Computed values

Compound; Symmetry; System; Theory; Remark; Computed electronic band gap [eV]; experiment
La2In8Sn; P4/mmm; -; r²SCAN; -; 0.00; -
Eu2Pt2In; C2/c; -; r²SCAN; -; 0.00; -
Sr2NiSbN; P4/mmm; -; HSE06; -; 0.00; -
Y3As2Se; C2/m; -; LDA; -; 0.00; -
MnSnPb; Ima2; -; r²SCAN; -; 0.00; -
CuBS2; Cmc21; -; HSE06; -; 1.02; CuBS2 (I-42d): optical gap 3.61 eV (at an unstated temperature, by diffuse reflectance, on a powder)
C10H10Br8N2Sn; P-1; -; HSE06; -; 3.21; -
Ga0.969B0.031N; F-43m; randomly mixed alloy; HSE06; -; 3.10; -
Ca4MgZn; F-43m; -; r²SCAN; -; 0.00; -
Ca6NiPd2In3; Cmmm; -; HISS; -; 0.00; -
C4H8N10O8; P-1; -; TASK; -; 3.12; -
C19H11NO3; P-1; -; r²SCAN+rVV10; -; 2.21; -
Ba2CrTaO6; P63/mmc; -; r²SCAN+U; -; 2.71; -
chromium(II) chloride (CrCl2); P21; -; MS0; -; 1.71; -
C14H11Cl3N4O2; P-1; -; HSE06; -; 4.25; -
4H-germanium; -; input structure in space group P63/mmc; LDA; -; 0.00; -
calcium metatantalate (CaTa2O6); P-31m; -; HSE06; -; 5.85; CaTa2O6 (phase not stated): band gap 4.0 eV
SrCu2O2; I41/amd; under biaxial strain of +0.5% in the (110) plane; HSE06; -; 3.23; unstrained SrCu2O2 (tetragonal, I41/amd): band gap 3.3 eV (direct)
MgLuPt2Al2; P-3m1; at the lattice parameters of MgLaPt2Al2; rev-vdW-DF2; -; 0.00; -
SrAu2(SO4)4; C2/c; -; HSE06; -; 3.50; -
Sc8Hf2Zr; P-1; (100) surface, 15.8 Å film; r²SCAN; -; 0.00; -
NaAgAl2(CO3)2(OH)4; C2/m; -; QSGW; -; 8.02; -
Ca3Ga3Ge2SbO14; P321; -; DD-r²SCANH+SOC; -; 6.72; -
Ti8Rh7Al15; Imm2; -; r²SCAN; -; 0.00; -
Ca2AlSi3; Imm2; -; r²SCAN; -; 0.00; -
C8H4N2; P21/c; at 1.5 GPa; TM; -; 3.22; -
Na2YRhO4; P2/m; -; HSE06; -; 2.90; -
Sr1.5Ca1.5SiO; Pnma; randomly mixed alloy; HSE06; -; 0.61; -
Sn8GePb7; P-4; under biaxial strain of -0.8% in the (110) plane; r²SCAN; -; 0.00; -
ordered Cd0.25Hg0.75S; Pc; -; revPBE0; -; 1.52; -
FeMnPt4Ni4; P4mm; -; HSE06; not the ground state; 0.00; -
LiBa4CeCd4P7; R3m; -; r²SCAN; -; 0.58; -